{"formula": "RaCoO3", "sg": "P63/mmc", "xc": "r²SCAN+U", "remark": "the magnetic order is undecided", "largest atomic moment [μB]": 0.98, "magnetisation [T]": 0.00, "lead of parallel spins over the best other order [meV per magnetic atom]": 0.0}
{"formula": "tetragonal TiCo2Pd", "sg": "#123", "xc": "r²SCAN", "largest atomic moment [μB]": 1.50, "magnetisation [T]": 0.41, "size of the spin polarisation at Fermi level [%]": 86}
{"formula": "tetragonal Mn3O4", "sg": "#88", "measured": "Mn3O4 (body-centred tetragonal, I41/amd): saturation magnetisation 0.274 T (0 K); Mn3O4 (hausmannite, I41/amd): ordered moment 3.78 μB (for Mn, 29 K, tetrahedral A site)", "xc": "PBE", "largest atomic moment [μB]": 3.73, "magnetisation [T]": 0.45, "lead of parallel spins over the best other order [meV per magnetic atom]": -113}
{"formula": "rhombohedral Li5Rh3O8", "sg": "#166", "xc": "r²SCAN", "largest atomic moment [μB]": 0.32, "magnetisation [T]": 0.00, "size of the spin polarisation at Fermi level [%]": 0.0, "lead of parallel spins over the best other order [meV per magnetic atom]": -32}
{"formula": "tetragonal Cs2NiSb2", "sg": "#139", "xc": "r²SCAN", "remark": "the magnetic order is undecided", "largest atomic moment [μB]": 0.17, "magnetisation [T]": 0.01, "lead of parallel spins over the best other order [meV per magnetic atom]": 0.0}
{"formula": "tetragonal CrPt5As", "sg": "#123", "xc": "PBE", "largest atomic moment [μB]": 2.99, "magnetisation [T]": 0.34, "size of the spin polarisation at Fermi level [%]": 78, "lead of parallel spins over the best other order [meV per magnetic atom]": 31}
{"formula": "tetragonal CsFeO2", "sg": "#122", "measured": "CsFeO2 (Pbca): ordered moment 3.9 μB (for Fe, neutron powder diffraction)", "xc": "r²SCAN+rVV10", "largest atomic moment [μB]": 3.47, "magnetisation [T]": 0.00, "lead of parallel spins over the best other order [meV per magnetic atom]": -495}
{"formula": "Sr2CrMn2P3", "sg": "P3m1", "xc": "r²SCAN", "largest atomic moment [μB]": 3.90, "magnetisation [T]": 0.00, "size of the spin polarisation at Fermi level [%]": 0.0, "lead of parallel spins over the best other order [meV per magnetic atom]": -236}
{"formula": "monoclinic Cs2CrSnCl6", "sg": "#15", "xc": "r²SCAN+U+rVV10", "largest atomic moment [μB]": 3.43, "magnetisation [T]": 0.00, "lead of parallel spins over the best other order [meV per magnetic atom]": -2}
{"formula": "KMnCrF6", "sg": "F-43m", "xc": "PBE", "largest atomic moment [μB]": 4.11, "magnetisation [T]": 0.70, "lead of parallel spins over the best other order [meV per magnetic atom]": 14.4}
{"formula": "cubic Zr8Co9Sb8", "sg": "#216", "xc": "r²SCAN", "largest atomic moment [μB]": 1.60, "magnetisation [T]": 0.08, "size of the spin polarisation at Fermi level [%]": 85, "lead of parallel spins over the best other order [meV per magnetic atom]": 44}
{"formula": "tetragonal ThMnSiN", "sg": "#129", "xc": "r²SCAN+rVV10", "largest atomic moment [μB]": 3.22, "magnetisation [T]": 0.00, "size of the spin polarisation at Fermi level [%]": 0.0, "lead of parallel spins over the best other order [meV per magnetic atom]": -61}
{"formula": "tetragonal NaFeO2", "sg": "#122", "measured": "NaFeO2 (R-3m): saturation moment per atom 1.25 μB (in a saturating field, pulsed-field magnetization to 25 T); NaFeO2 (β, Pna21): ordered moment 4.2 μB (for Fe, 290 K)", "xc": "r²SCAN+U", "largest atomic moment [μB]": 3.70, "magnetisation [T]": 0.00, "lead of parallel spins over the best other order [meV per magnetic atom]": -281}
{"formula": "tetragonal Ir2MnSb", "sg": "#139", "xc": "r²SCAN", "largest atomic moment [μB]": 3.92, "magnetisation [T]": 0.81, "size of the spin polarisation at Fermi level [%]": 5, "lead of parallel spins over the best other order [meV per magnetic atom]": 31}
{"formula": "rhombohedral Th9Fe2As8", "sg": "#166", "xc": "PBE", "largest atomic moment [μB]": 1.17, "magnetisation [T]": 0.04, "size of the spin polarisation at Fermi level [%]": 7, "lead of parallel spins over the best other order [meV per magnetic atom]": 2}
{"formula": "VMoF6", "sg": "R-3", "xc": "r²SCAN", "largest atomic moment [μB]": 1.66, "magnetisation [T]": 0.56, "lead of parallel spins over the best other order [meV per magnetic atom]": 5.3}
{"formula": "tetragonal Sr2MnWO6", "sg": "#87", "measured": "Sr2MnWO6 (P21/c): ordered moment 4.54 μB (for Mn, 2.4 K, neutron powder diffraction)", "xc": "r²SCAN+U", "largest atomic moment [μB]": 4.20, "magnetisation [T]": 0.00, "lead of parallel spins over the best other order [meV per magnetic atom]": -8}
{"formula": "tetragonal U3Cu4P4N2", "sg": "#139", "xc": "r²SCAN", "remark": "the magnetic order is undecided", "largest atomic moment [μB]": 2.23, "magnetisation [T]": 0.28, "size of the spin polarisation at Fermi level [%]": 55, "lead of parallel spins over the best other order [meV per magnetic atom]": 1}
{"formula": "orthorhombic VOCl", "sg": "#59", "measured": "ordered moment 1.3 μB (for V, 2 K, neutron powder diffraction)", "xc": "r²SCAN+U+rVV10", "largest atomic moment [μB]": 1.51, "magnetisation [T]": 0.00, "lead of parallel spins over the best other order [meV per magnetic atom]": -13}
{"formula": "orthorhombic Mn5PtSn2", "sg": "#38", "xc": "r²SCAN", "largest atomic moment [μB]": 3.92, "magnetisation [T]": 0.00, "size of the spin polarisation at Fermi level [%]": 0.0, "lead of parallel spins over the best other order [meV per magnetic atom]": -75}
{"formula": "monoclinic CuNi4O8", "sg": "#12", "xc": "r²SCAN+U", "largest atomic moment [μB]": 1.57, "magnetisation [T]": 0.09, "size of the spin polarisation at Fermi level [%]": 99}
{"formula": "tetragonal SrRh2Sb2", "sg": "#139", "xc": "r²SCAN+rVV10", "remark": "the magnetic order is undecided", "largest atomic moment [μB]": 0.39, "magnetisation [T]": 0.10, "size of the spin polarisation at Fermi level [%]": 1, "lead of parallel spins over the best other order [meV per magnetic atom]": 1.1}
{"formula": "perovskite CaFeO3", "sg": "#62", "measured": "ordered moment 3.5 μB (for Fe, the larger of two Fe moments, in a spiral model, at 15 K, by neutron diffraction, on a powder)", "xc": "r²SCAN+U", "largest atomic moment [μB]": 3.65, "magnetisation [T]": 0.87, "size of the spin polarisation at Fermi level [%]": 100, "lead of parallel spins over the best other order [meV per magnetic atom]": 15}
{"formula": "orthorhombic CsCrI3", "sg": "#60", "measured": "ordered moment 3.16 μB (β, for Cr, 1.2 K, neutron diffraction)", "xc": "r²SCAN+rVV10", "largest atomic moment [μB]": 3.68, "magnetisation [T]": 0.00}